{"formula": "SbCl3F2", "sg": "I-4", "xc": "r2SCAN+rVV10", "volume per atom [Å³/atom]": 23.9, "expt.": "volume = 25.94 Å³/atom (diffraction)"}